When CoIrMoW (Pmmm) (-1.2% biaxial strain in the (001) plane) is calculated with DFT (PBEsol), the lowest ω_opt(Γ) (< 0 if imaginary) is 127.5 1/cm.

We ran DFT (r2SCAN) on CdMg3Te4 (P-43m) (-1.5% uniaxial strain along [111], other dimensions held) and found that its mean nearest-neighbor separation is 2.783 Å, its minimum first-shell coordination distance d_min of Mg is 2.775 Å and its longest Mg–X distance (X = first-shell neighbor) is 2.784 Å.

When GaNiV (P4mm) is calculated with DFT (r2SCAN), the calculated VBM–CBM gap is 0.0 eV.

We ran DFT (r2SCAN) on LaBa5 (P2/m) and found that its Ba 5p electron count per atom (filled states) is 6.0, its occupied Ba 5p band center relative to the Fermi level is -14.57 eV, its La 5d electron count per atom (filled states) is 2.5, its occupied La 5d band center relative to the Fermi level is -0.64 eV, its La 4f electron count per atom (filled states) is 0.1 and its occupied La 4f band center relative to the Fermi level is -0.46 eV.

When B2 ruthenium aluminide is calculated with DFT (r2SCAN), the calculated VBM–CBM gap is 0.0 eV. When it is measured, the band gap is 0 eV (metallic, no gap).

When CuY2KS4 (Cmcm) is calculated with DFT (r2SCAN), the r.m.s. amplitude of vibration of potassium parallel to the a axis at 298 K is 0.112 Å, the u_rms(K) along b at 298 K is 0.113 Å, the 298 K rms displacement ⟨u_c²⟩^(1/2) of potassium atoms is 0.160 Å, the r.m.s. amplitude of vibration of yttrium parallel to the a axis at 298 K is 0.078 Å, the u_rms(Y) along b at 298 K is 0.088 Å and the 298 K rms displacement ⟨u_c²⟩^(1/2) of yttrium atoms is 0.086 Å.

When BiGaTe2 (R-3m) is calculated with DFT (r2SCAN) (remark: doubtful), the reciprocal of the direction-averaged inverse hole effective mass is 0.053 m_0.

We ran PET-OMat-S (machine-learned potential) on SnPd5 (C2/m) and found that its VRH shear modulus G is 42.19 GPa, its Young's modulus (Voigt–Reuss–Hill average) is 116.0 GPa, its Poisson's ratio (Voigt–Reuss–Hill average) is 0.374, its longitudinal sound velocity vl (polycrystalline) is 4.321 km/s, its S-wave velocity of the polycrystalline material is 1.937 km/s and its Debye temperature from elastic constants is 258.0 K.

We ran r2SCAN+U on Ti13Ba2O22 (P21) and found that its stiffness coefficient c46 is -5.6 GPa.

When Zr2PdSb3 (P-4m2) (+1.5% biaxial strain in the (001) plane) is calculated with MS-B86bl, the cell volume per atom is 23 Å^3/atom.

When Zr2CoPTe (P63/mmc) is calculated with DFT (r2SCAN), the density of states at the Fermi level with spin-orbit coupling is 0.36 per eV per atom.

When sodium tricyanomelaminate trihydrate (P-62c) is calculated with r2SCAN+rVV10 shifted to the HSE06 gap, the E_onset (direct absorption, α = 1/μm) is 5.10 eV, the calculated onset energy in excess of the band gap Eg is 0.01 eV, the E_onset (direct absorption, α = 10/μm) is 5.10 eV, the direct absorption coefficient at 589 nm is 0.00 per μm and the η_max of an ideal 0.5 μm thick solar cell (direct transitions only) is 0.0 %.

When the (011) surface of Rb2AgNbS4 (Fddd) (ending in Rb over S) is calculated with r2SCAN+rVV10, the out-of-plane displacement of outer rubidium atoms (positive away from the slab centre) is -0.22 Å.

When Ba3Ga3NbSi2O14 (P321) is calculated with DFT (r2SCAN), the Ga quadrupolar coupling constant CQ (absolute value) is 28.2 MHz, the highest nuclear quadrupole resonance frequency of gallium is 14.1 MHz, the niobium electric field gradient (Vzz) is -4.96 ×10²¹ V/m², the EFG asymmetry parameter η at the Nb site is 0.00, the Nb quadrupolar coupling constant CQ (absolute value) is 38.3 MHz and the highest nuclear quadrupole resonance frequency of niobium is 6.39 MHz.

We ran r2SCAN+rVV10 on CeBr2Cl6 (C2/c) and found that its enthalpy of formation is -1.3 eV per atom.

We ran DFT (r2SCAN) on GaInMgY (Pmmm) and found that its yttrium electric field gradient (Vzz) is 1.67 ×10²¹ V/m², its EFG asymmetry parameter η at the Y site is 0.94, its magnesium electric field gradient (Vzz) is 0.63 ×10²¹ V/m², its EFG asymmetry parameter η at the Mg site is 0.69, its Mg quadrupolar coupling constant CQ (absolute value) is 3.06 MHz and its highest nuclear quadrupole resonance frequency of magnesium is 0.851 MHz.

We ran r2SCAN+rVV10 and r2SCAN on Bi2Sr3BaO (I4mm) and found that its electron Fröhlich coupling constant is 0.830, its electron polaron binding energy Ep is 18 meV, its polaron-renormalized electron effective mass is 0.25 m_0, its hole polaron coupling constant (Froehlich alpha) is 1.11 and its hole-polaron binding energy Eb is 24 meV.

When Ti5Sn3 on H-terminated diamond(111) is calculated with DFT (r2SCAN), the areal energy density of the interface is -0.03 J/m2.

We ran r2SCAN+U+rVV10 on MnLiBr4 (P2/m) and found that its cell volume per atom is 25 Å^3/atom.

When a Bi-site vacancy (VBi) in bismuth thiophosphate (Ibca) (site 8e at 0 0.25 0.36, in the growth that favours it most) is calculated with r2SCAN+rVV10 with HSE06 band edges (remark: further charges may be stable), the charge-state +3 formation energy (EF at the VB maximum) is -0.79 eV, the charge-state +2 formation energy (EF at the VB maximum) is -0.25 eV, the charge-state +1 formation energy (EF at the VB maximum) is 0.21 eV, the charge-state 0 formation energy (EF at the VB maximum) is 1.68 eV, the charge-state -1 formation energy (EF at the VB maximum) is 2.62 eV and the charge-state -3 formation energy (EF at the VB maximum) is 4.68 eV.

When CaPdAl6 (P4/mmm) (-2.4% biaxial strain in the (001) plane, other dimensions held) is calculated with hybrid DFT (HSE06), the lowest ω_opt(Γ) (< 0 if imaginary) is 121.6 1/cm.

When BaSe2O6 (R3) is calculated with SevenNet-0+D3(BJ) (machine-learned potential), the cell volume per atom is 23 Å^3/atom.

When Nb2Ti2C3 (C2/m) is calculated with DFT (r2SCAN), the CIE L* is 75, the redness (a*) is 2, the b* value is 2 and the chroma C* is 3.

When AuK3Cs2O2Te (P-4m2) (on the lattice of K3Rb2AuO2Te) is calculated with hybrid DFT (HSE06), the me* is 1.06 m_0.

We ran r2SCAN+rVV10 on Bi2ZnCs4 (C2221) and found that its average Bader volume per Cs atom is 44.5 Å^3, its average Bader volume per Zn atom is 33.0 Å^3 and its average Bader volume per Bi atom is 64.4 Å^3.

When a Sn-on-K antisite defect (SnK) in potassium orthostannate (P-1) (site 2i at 0.22 0.46 0.12) is calculated with r2SCAN with HSE06 band edges (remark: further charges may be stable), the charge-state transition level (+/3+) referenced to the VBM is 1.37 eV and the charge-state transition level (+/3+) under the CBM is 2.63 eV.

When Cu2LaAsN (Cmcm) is calculated with DFT (r2SCAN), the density of states at the Fermi level is 0.31 per eV per atom.

When NiAs-type MgSe (P63/mmc) (+0.75% biaxial strain in the (0001) plane) is calculated with DFT (r2SCAN), the lowest ω_opt(Γ) (< 0 if imaginary) is 124.5 1/cm, the directionally averaged lattice thermal conductivity κL at 300 K is 4.447 W m-1 K-1, the phonon thermal conductivity κph in the plane normal to c at 300 K is 3.894 W m-1 K-1, the κL along the c axis at 300 K is 5.554 W m-1 K-1 and the κl,avg (300 K, no isotope scattering) is 4.583 W m-1 K-1.

We ran r2SCAN+rVV10 on TlCs2Cl3 (R-3c) and found that its convex hull distance ΔE_hull is 70 meV/atom, its cohesive energy is 3.20 eV per atom, its density is 4.24 g/cm^3 and its formation energy per atom including spin-orbit coupling is -1.866 eV per atom.

We ran SOGGA on the (010) surface of silver gallium telluride (P21/c) (4.1 Å film) and found that its surface ionization potential is 5.4 eV.

We ran DFT (r2SCAN) on hexagonal monocalcium aluminate (at 300 K) and found that its wavenumber below which modes carry 50% of the heat in a polycrystal with 100 nm grains is 79 1/cm and its wavenumber below which modes carry 90% of the heat in a polycrystal with 100 nm grains is 328 1/cm.

We ran DFT (r2SCAN) on AuMgCa (P-62m) and found that its density of states at the Fermi level with spin-orbit coupling is 0.51 per eV per atom.